Simulation summary

r²SCAN run on CdCuAg4 (C2/m, #12) finished: volume per atom = 16.8 Å³/atom
r2SCAN+rVV10 run on Ag2HgSiO4 (Fmm2) finished: volume per atom = 14.1 Å³/atom
r²SCAN run on BaIrN (P42/mmc, #131) finished: volume per atom = 20.7 Å³/atom
r2SCAN+rVV10 run on La6NSe3S2 (C2/m, #12) finished: volume per atom = 25.4 Å³/atom
r²SCAN run on AgReO4 (Pmn21, #31) finished: volume per atom = 15.6 Å³/atom [measured: AgReO4 (I41/a): volume = 14.18 Å³/atom (297 K, diffraction)]
r2SCAN+rVV10 run on C25H20Cl4O8S4Si (I-4, #82) finished: volume per atom = 11.9 Å³/atom
HISS+SOC run on Ca2NH (P-3m1, #164) finished: volume per atom = 16.3 Å³/atom [measured: Ca2NH (Fd-3m): volume = 16.28 Å³/atom (293 K, diffraction)]
r2SCAN+rVV10 run on Rb3Np2HfS6 (C2/m) finished: volume per atom = 26.4 Å³/atom
r2SCAN+rVV10 run on C17H15ClN2O5 (P-1, #2) finished: volume per atom = 9.6 Å³/atom
r²SCAN run on AgTaO3 (P4/mbm, #127) finished: volume per atom = 12.2 Å³/atom [measured: AgTaO3 (R3c): volume = 12.10 Å³/atom (diffraction)]
GGA-PBEsol run on PtIr3Ge2Si2 (Amm2, #38) finished: volume per atom = 14.3 Å³/atom
r²SCAN run on NbPt5 (Cmmm, #65) finished: volume per atom = 15.6 Å³/atom
r²SCAN run on HfZr5As8 (I-4, #82) finished: volume per atom = 19.4 Å³/atom
vdW-DF2 run on ferroelectric NaNO2 finished: volume per atom = 13.5 Å³/atom [measured: volume = 13.92 Å³/atom (diffraction)]
rMS-RPBEl run on AgPd2Zn (Fm-3m, #225) finished: volume per atom = 15.1 Å³/atom
r²SCAN run on La2GaTe (R-3m, #166) finished: volume per atom = 33.0 Å³/atom